With r2SCAN with HSE06's shift, we obtain for amorphous tantalum bismuth zirconium oxide (Bi/(Ta+Bi+Zr) = 0.12, Zr/(Ta+Bi+Zr) = 0.07) (remark: a learned potential made the glass) a calculated Tauc gap of 4.488 eV and a refractive index (633 nm) of 2.166.
With r2SCAN+U, we obtain for Sr3CoNbO7 [Aea2] a formation energy from the elements of -2.8 eV atom⁻¹.
Calculations on MgCo5MnO12 [P1] with r2SCAN+U+rVV10 yield a magnitude of CQ(Mn) of 11.7 MHz and a highest pure quadrupole resonance frequency of manganese of 3.52 MHz.
Calculations on NiRhP [P4/nmm] with r2SCAN+DMFT at 600 K with a fixed double counting yield a percentage of magnetic-ion-derived states at the poorer edge of the DMFT gap Eg, reported as 0 if Eg is zero or set by a wide band of 0.00 %.
Calculations on Sn3AsTe2 [I4/mmm] with r2SCAN+rVV10 yield a tin 5s occupation number per atom of 1.8, a mean energy of the filled tin 5s states measured from the Fermi level of -6.32 eV, a tin 5p occupation number per atom of 2.0, an arsenic 4s occupation number per atom of 1.7, a mean energy of the filled arsenic 4s states measured from the Fermi level of -10.55 eV and an arsenic 4p occupation number per atom of 3.6.
With r2SCAN, we obtain for barium aluminosilicate [P2_1/c] a Ba RMS displacement per axis at 0 K of 0.039 Å, an Al RMS displacement per axis at 0 K of 0.044 Å, a Si RMS displacement per axis at 0 K of 0.042 Å and an O RMS displacement per axis at 0 K of 0.059 Å.
Calculations on AgAlSnS4 [I-4] (ε_biax = +0.8% in the (001) plane) with r2SCAN yield an average volume per atom of 24 Å³ per atom.
Calculations on AgTeSe3 [C2/m] with r2SCAN+rVV10 yield a silver 4d occupation number per atom of 9.8, a mean energy of the filled silver 4d states measured from the Fermi level of -4.12 eV, a tellurium 5s occupation number per atom of 1.9, a mean energy of the filled tellurium 5s states measured from the Fermi level of -12.00 eV, a tellurium 5p occupation number per atom of 3.5 and a mean energy of the filled tellurium 5p states measured from the Fermi level of -4.44 eV.
Calculations on Ti9Ga2Al [P4/mmm] with r2SCAN yield a shear modulus of 67.0 GPa, a Young's modulus of 168 GPa, a Poisson's ratio σ of 0.25, a crystallographic density Dx of 5.07 g/cm^3, a K of 111 GPa and a universal elastic anisotropy (AU) of 1.0.
Calculations on ScMnSi [P-62m] with r2SCAN yield a Sc 3d partial density of states at the Fermi level per eV per Sc atom of 0.69, a Mn 3d partial density of states at the Fermi level per eV per Mn atom of 0.70 and a Si 3p partial density of states at the Fermi level per eV per Si atom of 0.10.
With PET-OMAD, harmonic, on a structure that the potential relaxed and DFT didn't, we obtain for zinc-blende CdTe [F-43m] (remark: without LO-TO splitting) an ω_max(Γ) of 143 cm^-1. In experiments on it, the highest zone-centre phonon is 141 cm⁻¹ (Raman scattering).
With PBEsol, we obtain for Nb3Ru4Pt [I4/mmm] an electronic DOS in a window of about ±0.2 eV centered on the Fermi energy of 0.704 states/eV per atom, an arithmetic mean of the Voigt and Reuss shear moduli of 88.69 GPa, an aggregate Young's modulus Y (VRH) of 239.0 GPa, a C11 of 429.3 GPa, a C12 of 141.3 GPa and a C13 of 221.9 GPa.
With r2SCAN, we obtain for Li2Ba2US5 [C2/m] (T = 600 K) an a-axis lattice thermal conductivity of 1.1 W m-1 K-1, a LTC along the b-axis of 2.0 W m-1 K-1 and a phonon thermal conductivity parallel to c of 0.86 W m-1 K-1.
With r2SCAN, we obtain for Ba2Au4Ge3Si [P-4m2] an average Bader charge of Ba of 1.31 e, an average Bader charge of Au of -0.81 e, an average Bader charge of Ge of 0.11 e and an average Bader charge of Si of 0.29 e.
With HSE06, we obtain for Zn2HfSnO6 [R3] an a-axis length of 5.313 Å, a c of 14.14 Å, a crystallographic density Dx of 7.550 g/cm^3 and a ⟨dNN⟩ of 2.034 Å.
With LDA, we obtain for AgZn2AlO4 [I-42m] (remark: without LO-TO splitting) an ω_max(Γ) of 740 cm^-1.
Calculations on Pd4BiAs [C2/c] with r2SCAN yield a hyperbolic bandwidth of 0.00 eV and a mean interband ε″ (800–2500 nm) of 34.
Calculations on ordered Hf0.5Ti1.5Pd [P4mm] with r2SCAN yield a 300 K lattice-scattering resistivity in the basal plane of 18.50 μΩ-cm, a phonon-limited electrical resistivity ρc at 300 K of 33.53 μΩ-cm, a λ of 0.391 and an electron mean free path (EMFP) at 300 K of 6.791 nm.
With r2SCAN, we obtain for Y6AsSe5 [C2/m] an Y 4d partial density of states at the Fermi level per eV per Y atom of 0.72, an As 4s partial density of states at the Fermi level per eV per As atom of 0.005, an As 4p partial density of states at the Fermi level per eV per As atom of 0.061 and a Se 4p partial density of states at the Fermi level per eV per Se atom of 0.069.
Calculations on SrCeAsP [R3m] with r2SCAN+rVV10 yield an As 4p-band center vs. VBM (occupied states) of -1.09 eV, a phosphorus 3p occupation number per atom of 4.1 and a P 3p-band center vs. VBM (occupied states) of -1.27 eV.
Calculations on the (110) CsNbB2O6 surface [Pmn2_1] (terminated by half a layer of O, with B, half a layer of O and O beneath, from the bulk band edges) with r2SCAN yield a surface ionization potential of 6.1 eV.
With HSE06, we obtain for V17S32 [P-3m1] a calculated Eg of 0.5 eV.
With r2SCAN, we obtain for SrIr2B2 [Fddd] an a-axis length of 6.076 Å, a unit cell dimension b of 9.413 Å and a c of 10.69 Å. When SrIr2B2 (Fddd) is measured, a = 10.723 Å (on the paper's own axes).
With r2SCAN+rVV10, we obtain for WOI2Br [P42/mnm] (temperature: 300) a lattice contribution to the thermal conductivity at 300 K, maximized over direction (Boltzmann equation, r2SCAN functional) of 19.62 W m-1 K-1, an isotope-pure κph at T = 300 K, averaged over directions (BTE, r2SCAN) of 6.99 W m-1 K-1, a four-phonon scattering rate of heat-carrying phonons normalized to their total rate at 300 K (Boltzmann equation, r2SCAN functional) of 6.0 %, a cutoff MFP giving half of the total lattice thermal conductivity at 300 K by the BTE with the r2SCAN meta-GGA of 35.1 nm, a κL along a at 300 K (BTE, r2SCAN) of 0.49 W m-1 K-1 and a lattice thermal conductivity along the b axis at 300 K (BTE, r2SCAN) of 0.49 W m-1 K-1.
With r2SCAN+rVV10, we obtain for Pm-3m ThTe(110) on P63/mmc TlInS2(10-12) (remark: this method failed a lab check: work of separation) a work per unit area to separate the interface into two free surfaces of 1.45 J/m^2.
With r2SCAN, we obtain for BaSrZnWO6 [F-43m] a linear pressure coefficient of Eg of -14.7 meV/GPa, a calculated bandgap volume deformation potential αV of 2.17 eV, a calculated change in the smallest direct energy gap per unit volumetric strain of -2.07 eV and a K of 148 GPa.
With HSE06, we obtain for the (010) BaRh2Si9 surface [C2/c] (terminated by half a layer of Si, with Ba beneath, from the bulk band edges) a conduction band minimum below the vacuum level of 4.3 eV.
Calculations on Mo3Ru [P2/m] with AM05 (remark: doubtful: it includes the strain energy of another functional's geometry) yield a formation energy from the elements of 0.1 eV atom⁻¹.
With r2SCAN, we obtain for Ag4AuZn [Amm2] a calculated Eg of 0.0 eV.
Calculations on interstitial H in SrVO2(SeO3)F [Pbca] with r2SCAN with HSE06 band edges (remark: further charges may be stable) yield a zero-phonon line for hole capture in charge state 0 of 2.44 eV, a dFC (hole capture, initial charge state 0) of 0.80 eV, an average vibrational quantum for hole capture by a center of charge 0 of 91 meV, a lower bound to the Huang-Rhys S factor for hole capture at a centre in charge state 0 of 8.8, a classical nonradiative hole-trapping barrier (defect charge 0 before capture) of 0.83 eV and an emission peak energy for radiative hole capture in charge state 0 of 1.64 eV.
With HSE06, we obtain for the (010) Sr3CuRhO6 surface [C2/c] (Sr2O2-terminated, with Sr beneath, from the bulk band edges) a surface ionization potential of 3.7 eV.
With r2SCAN, we obtain for SrAg2Zn10 [Fmmm] a formation energy from the elements of -0.1 eV atom⁻¹.